DFT results

DFT (r2SCAN) gives Sr₈Pd₃Pt₂ (space group Cmmm, No. 65) a colour CIELAB (L*) of 80, a colour CIELAB (a*) of -1, a colour CIELAB (b*) of 12 and a colour CIELAB (C*) of 12. r²SCAN+rVV10 gives Ba₂IClF₂ (space group P4mm, No. 99) a quadrupole coupling size (Cl) of 5.26 MHz, a highest NQR line (Cl) of 2.63 MHz, a field gradient Vzz (F) of 0.65 ×10²¹ V/m² and a field gradient's asymmetry (F) of 0.36. DFT (r2SCAN) gives Sc₆Au₅Zn (space group Cmmm, No. 65) a formation energy of -0.79 eV/atom. PET-OMat-S (machine-learned potential) predicts that Mg₂Os₂P (space group P4/mbm, No. 127) has a lowest optical phonon at the zone centre (negative if imaginary) of 38.84 cm⁻¹. hybrid DFT (HSE06) gives alpha-cristobalite GeO2 (space group P41212) a computed least direct gap of 5.45 eV and a computed band gap with spin-orbit coupling of 5.45 eV. When GeO2 (rutile, P42/mnm) is measured, the optical gap is 5.35 eV (direct-allowed transition) and the band gap is 4.6 eV (single crystal, spectroscopic ellipsometry). r²SCAN with HSE06 band edges gives the V_Ge defect in AgCuGeSe₃ (space group Cc, No. 9) (Δμ at the growth limit of lowest defect ΔH_f) (remark: further charges may be stable) a formation energy with Fermi level in mid gap of 2.20 eV. DFT (r2SCAN) predicts that MnZn (space group P4/nmm, No. 129) has a resistivity times mean free path along worst axis of 12.8 ×10⁻¹⁶ Ω m². DFT (r2SCAN) gives S on P's site next to S on P's site in zinc-blende InP (space group F-43m) a lowest energy found relative to the nearest pair (charge +2, 5.91 Å apart) of -0.09 eV.